Simulation summary

crystal  symmetry  system  experiment  functional  remark  result
monoclinic CH$_{3}$O$_{3}$  P2$_{1}$/c  -  -  HSE06  -  calculated E$_{g}$^dir 5.16 eV; calculated E$_{gap}$ with SO coupling 5.16 eV
Nb3V3Rh2  Pmm2  -  -  r²SCAN  -  magnetic moment 0.00 μB/atom
tetragonal AlInMgO$_{4}$  P4$_{1}$22  -  -  r²SCAN  -  absolute value of eQV_zz/h at the indium nucleus 117 MHz; position of the highest-frequency peak in the indium NQR spectrum 19.3 MHz; V$_{zz}$(Al) -0.43 ×10²¹ V/m²; aluminum electric field gradient (EFG) asymmetry parameter 0.54; absolute value of eQV_zz/h at the aluminum nucleus 1.53 MHz; position of the highest-frequency peak in the aluminum NQR spectrum 0.437 MHz
orthorhombic In$_{2}$CdBr$_{4}$  Pbam  -  -  r²SCAN+rVV10  -  m*$_{h}$,a 0.50 m_e; hole eff. mass (c direction) 0.75 m_e; effective hole mass parallel to b 4.2 m_e
monoclinic Al$_{3}$GaInO$_{8}$  Cm  -  -  rMS-RPBEl  doubtful: it includes the strain energy of another functional's geometry  ΔH$_{mix}$ relative to Ga$_{2}$Al$_{3}$O$_{8}$ (C2/m) and In$_{2}$Al$_{3}$O$_{8}$ (C2/m) 45.74 meV atom⁻¹
ErBi  Fm-3m  -  -  r²SCAN+rVV10  -  density of states at the Fermi level 0.12 per eV per atom
tetragonal Zn$_{2}$IrMo  P4mm  -  -  r²SCAN  -  average volume per atom 14.2 Å³/atom
P63/mmc Zr(10-10) on Pnma Ca2GeO4(100)  -  -  -  r²SCAN+rVV10 with HSE06 band edges  this method failed a lab check: a barrier's change between two metals on one substrate  barrier height Φ$_{Bn}$ 0.70 eV; barrier height Φ$_{Bp}$ 4.76 eV
SrSc2O4  Pnma  Cl on O's site, site 4c at 0.29 0.25 0.84, in the growth that favours it most  -  r²SCAN with HSE06 band edges  further charges may be stable  defect formation energy ΔH$_{D}$,q (q = +1, E$_{F}$ = E$_{V}$) -1.71 eV; defect formation energy ΔH$_{D}$,q (q = 0, E$_{F}$ = E$_{V}$) 2.90 eV
monoclinic ScYSrTe$_{4}$  P2/m  +2.4% (001) biaxial strain  -  r²SCAN  -  softest optical mode frequency at q = 0 (negative if unstable) 48.91 1/cm
YInO2  P3m1  no spin  -  r²SCAN  -  calculated electronic band gap 0.00 eV
Bi6Ti3MoO18  P1  -  -  r²SCAN  -  second-order elastic constant C$_{45}$ 0.6 GPa; second-order elastic constant C$_{46}$ 1.3 GPa; second-order elastic constant C$_{56}$ 4.4 GPa
CaGa2SnO6  R-3  holes  -  r²SCAN with spin–orbit coupling  -  peak thermoelectric power factor per relaxation time at 300 K 37 ×10¹⁰ W/(m K² s); peak thermoelectric power factor per relaxation time at 600 K 40 ×10¹⁰ W/(m K² s); peak thermoelectric power factor per relaxation time at 900 K 39 ×10¹⁰ W/(m K² s)
triclinic TaLa$_{2}$NaS$_{4}$O$_{2}$  P1  -  -  r²SCAN  -  harmonic average of the effective mass of holes over crystal directions 0.862 m_e; highest zone-center phonon frequency of the computed cell 648.0 1/cm
tetragonal ZnFr$_{3}$H$_{5}$  I4/mcm  -  -  HSE06  -  calculated E$_{g}$^dir 3.35 eV; calculated E$_{gap}$ with SO coupling 3.30 eV; calculated direct band gap with SOC 3.32 eV
triclinic C$_{11}$H$_{24}$Cl$_{6}$Ga$_{2}$Te$_{2}$  P-1  -  -  LDA  doubtful: it includes the strain energy of another functional's geometry  formation energy from the elements -0.38 eV atom⁻¹
C6H6In2Cl2Se4  P-1  at 1 GPa  -  rVV10  doubtful  harmonic average of the effective mass of holes over crystal directions 2.467 m_e
Mn3Rh4Si  I4/mmm  -  -  r²SCAN  -  volume scaling exponent of the magnetic moment 0.40; bulk modulus under hydrostatic loading 195 GPa
KPuF6  P-31c  -  -  r²SCAN  -  formation energy from the elements -3.38 eV atom⁻¹
tetragonal Zn$_{8}$Ir$_{4}$Sr  I4/mmm  -  -  r²SCAN  -  reflectance trough wavelength 450 nm; reflectivity at the dip wavelength 37 %
aluminium arsenide (AlAs)  -  vacancy-H pair (Va$_{\mathrm{As}}$–H$_{\mathrm{i}}$)  -  HSE06  -  trap level E$_{t}$ − E$_{v}$ (2+/0) 0.88 eV; trap depth E$_{c}$ − E$_{t}$ (2+/0) 1.21 eV; acceptor ionization energy (0/1−) 1.82 eV; trap depth E$_{c}$ − E$_{t}$ (0/1−) 0.28 eV; trap level E$_{t}$ − E$_{v}$ (1−/2−) 1.86 eV; trap depth E$_{c}$ − E$_{t}$ (1−/2−) 0.23 eV
rock-salt rubidium hydride  Fm-3m  -  volume 27.35 Å³/atom (298 K, diffraction)  r²SCAN  -  average volume per atom 27.1 Å³/atom
Zr3AlN  Cmcm  -  -  HSEsol  -  calculated electronic band gap 0.00 eV
CaAu$_{5}$/ZnO (10-10) interface  -  -  -  r²SCAN  -  interface energy -0.55 J/m²